{"compound": "Ca3Co4P4", "space_group": "I-43m", "method": "DFT-r2SCAN", "energy above hull [meV/atom]": 42, "cohesive energy [eV/atom]": 4.36, "states at Fermi level [per eV per atom]": 0.29, "unenhanced Sommerfeld coefficient [mJ/(mol K²)]": 7.6, "density [g/cm³]": 4.71}
{"compound": "Zr4CuP (zirconium copper phosphide)", "space_group": "P4/mcc", "method": "DFT-r2SCAN", "energy above hull [meV/atom]": 65, "cohesive energy [eV/atom]": 5.63, "states at Fermi level [per eV per atom]": 0.81, "unenhanced Sommerfeld coefficient [mJ/(mol K²)]": 11.46, "density [g/cm³]": 6.75}
{"compound": "Ti-Nb-Mo-Ir compound TiNbMoIr", "space_group": "F-43m", "method": "DFT-r2SCAN", "energy above hull [meV/atom]": 0.0, "cohesive energy [eV/atom]": 6.55, "states at Fermi level [per eV per atom]": 0.30, "unenhanced Sommerfeld coefficient [mJ/(mol K²)]": 2.84, "density [g/cm³]": 11.34, "formation energy with spin-orbit coupling [eV/atom]": -0.585}
{"compound": "Ca-Mg-In compound Ca2MgIn2", "space_group": "C2/m", "method": "DFT-r2SCAN", "energy above hull [meV/atom]": 39, "cohesive energy [eV/atom]": 2.58, "states at Fermi level [per eV per atom]": 0.52, "unenhanced Sommerfeld coefficient [mJ/(mol K²)]": 6.10, "density [g/cm³]": 3.81}
{"compound": "V5WFe4", "space_group": "P4/mmm", "method": "PBEsol+DMFT", "electronic heat capacity coefficient γ [mJ/(mol K²)]": 62.10}
{"compound": "As4F18Fe", "space_group": "P21/c", "method": "r2SCAN+U+rVV10", "vibrational entropy (50 K) [J/(mol K)]": 87, "vibrational entropy (100 K) [J/(mol K)]": 209, "vibrational entropy (200 K) [J/(mol K)]": 419, "vibrational entropy (298 K) [J/(mol K)]": 584, "vibrational entropy (600 K) [J/(mol K)]": 934, "vibrational entropy (1000 K) [J/(mol K)]": 1214}
{"compound": "Ba-Sr-Mg-Ag compound BaSrMgAg", "space_group": "Amm2", "method": "DFT-r2SCAN", "energy above hull [meV/atom]": 51, "cohesive energy [eV/atom]": 2.23, "states at Fermi level [per eV per atom]": 0.70, "unenhanced Sommerfeld coefficient [mJ/(mol K²)]": 6.56, "density [g/cm³]": 3.86}
{"compound": "Ba3Pt2Zn2As4 (barium platinum zinc arsenide)", "space_group": "P-3m1", "method": "r2SCAN+rVV10", "energy above hull [meV/atom]": 39, "cohesive energy [eV/atom]": 4.11, "states at Fermi level [per eV per atom]": 0.46, "unenhanced Sommerfeld coefficient [mJ/(mol K²)]": 11.9, "density [g/cm³]": 7.49, "formation energy with spin-orbit coupling [eV/atom]": -0.956}
{"compound": "Th2CoSi2 (thorium cobalt silicide)", "space_group": "C2/m", "method": "DFT-r2SCAN", "energy above hull [meV/atom]": 29, "cohesive energy [eV/atom]": 5.87, "states at Fermi level [per eV per atom]": 0.71, "unenhanced Sommerfeld coefficient [mJ/(mol K²)]": 8.40, "density [g/cm³]": 9.07, "formation energy with spin-orbit coupling [eV/atom]": -0.695}
{"compound": "Ca2Y2In3", "space_group": "R-3m", "method": "DFT-r2SCAN", "energy above hull [meV/atom]": 95, "cohesive energy [eV/atom]": 3.28, "states at Fermi level [per eV per atom]": 0.69, "unenhanced Sommerfeld coefficient [mJ/(mol K²)]": 11.41, "density [g/cm³]": 4.70}
{"compound": "CdSr2RhO5 (cadmium strontium rhodium oxide)", "space_group": "Immm", "method": "PBEsol+DMFT", "electronic heat capacity coefficient γ [mJ/(mol K²)]": 6.453}
{"compound": "half-Heusler RhSbZr", "method": "DFT-r2SCAN", "lowest optical phonon at the zone centre (negative if imaginary) [cm⁻¹]": 183.6, "mean linear thermal expansion coefficient at 300 K [10⁻⁶/K]": 7.038, "mean Grüneisen parameter at 300 K": 1.670, "heat capacity at constant pressure at 300 K [J/(mol K)]": 71.52, "entropy at 298.15 K [J/(mol K)]": 97.53}
{"compound": "K-In-Bi compound K3In2Bi2", "space_group": "Immm", "method": "r2SCAN+rVV10", "energy above hull [meV/atom]": 32, "cohesive energy [eV/atom]": 2.30, "states at Fermi level [per eV per atom]": 0.23, "unenhanced Sommerfeld coefficient [mJ/(mol K²)]": 3.78, "density [g/cm³]": 4.66, "formation energy with spin-orbit coupling [eV/atom]": -0.415}
{"compound": "C4Si2VW", "space_group": "P3m1", "system": "at the lattice parameters of NbWSi2C4", "method": "PBEsol+DMFT", "electronic heat capacity coefficient γ [mJ/(mol K²)]": 6.824}
{"compound": "elemental silver (Ag)", "space_group": "Cmcm", "method": "a learned potential, harmonic, on a structure that the potential relaxed and DFT didn't", "ratio of the lowest phonon gap's upper edge to its lower (1 if there is no gap) by a learned potential": 1, "zero-point energy by a learned potential [meV per atom]": 21.1, "vibrational entropy at 298 K by a learned potential [J/(mol K)]": 42.1, "measured": "Ag (Fm-3m): standard entropy = 42.6 J/(mol K) (298.15 K, evaluated compilation)"}
{"compound": "Ti5S4 (titanium sulfide)", "space_group": "I4/m", "system": "(110) slab, 13.2-Å-thick slab", "method": "PBEsol+DMFT", "electronic heat capacity coefficient γ [mJ/(mol K²)]": 14.238}
{"compound": "La2Co5B4 (lanthanum cobalt boride)", "space_group": "Fmmm", "method": "DFT-r2SCAN", "energy above hull [meV/atom]": 46, "cohesive energy [eV/atom]": 5.47, "states at Fermi level [per eV per atom]": 0.23, "unenhanced Sommerfeld coefficient [mJ/(mol K²)]": 5.8, "density [g/cm³]": 7.73}
{"compound": "C3Mg4SeY2", "space_group": "P-3m1", "system": "at: M", "method": "PET-MAD, harmonic, on a structure that the potential relaxed and DFT didn't", "ratio of the lowest phonon gap's upper edge to its lower (1 if there is no gap) by a learned potential": 1.09, "zero-point energy by a learned potential [meV per atom]": 55.4, "vibrational entropy at 298 K by a learned potential [J/(mol K)]": 216, "lowest phonon at M (negative if imaginary) by a learned potential [cm⁻¹]": 97}
{"compound": "C3N3OSc8", "space_group": "R-3m", "method": "DFT-r2SCAN", "energy above hull [meV/atom]": 105, "cohesive energy [eV/atom]": 6.37, "states at Fermi level [per eV per atom]": 0.45, "unenhanced Sommerfeld coefficient [mJ/(mol K²)]": 15.9, "density [g/cm³]": 3.95}
{"compound": "MnVO4 (manganese vanadium oxide)", "space_group": "Imma", "method": "r2SCAN+U", "vibrational entropy (50 K) [J/(mol K)]": 3.6, "vibrational entropy (100 K) [J/(mol K)]": 18.6, "vibrational entropy (200 K) [J/(mol K)]": 60.0, "vibrational entropy (298 K) [J/(mol K)]": 97.8, "vibrational entropy (600 K) [J/(mol K)]": 184.2, "vibrational entropy (1000 K) [J/(mol K)]": 256.2}
{"compound": "TmCo12B6", "space_group": "R-3m", "method": "DFT-r2SCAN", "energy above hull [meV/atom]": 32, "states at Fermi level [per eV per atom]": 0.60, "unenhanced Sommerfeld coefficient [mJ/(mol K²)]": 26.8, "density [g/cm³]": 8.49, "net moment without 4f moments [μB per formula unit]": 9.57}
{"compound": "Zr3Ni2Pt2As4 (zirconium nickel platinum arsenide)", "space_group": "Pm", "method": "DFT-r2SCAN", "energy above hull [meV/atom]": 78, "cohesive energy [eV/atom]": 5.38, "states at Fermi level [per eV per atom]": 0.26, "unenhanced Sommerfeld coefficient [mJ/(mol K²)]": 6.6, "density [g/cm³]": 9.48, "formation energy with spin-orbit coupling [eV/atom]": -0.890}
{"compound": "Ti-Fe-Ni-Al compound TiFeNiAl", "space_group": "F-43m", "method": "PBEsol+DMFT", "electronic heat capacity coefficient γ [mJ/(mol K²)]": 13.984}
{"compound": "melt-quenched amorphous Ge44Sb19Se37 (at.%)", "method": "r2SCAN+rVV10", "remark": "a learned potential made the glass", "vibrational entropy at 300 K [k_B per atom]": 4.91, "zero-point energy [meV/atom]": 25.5}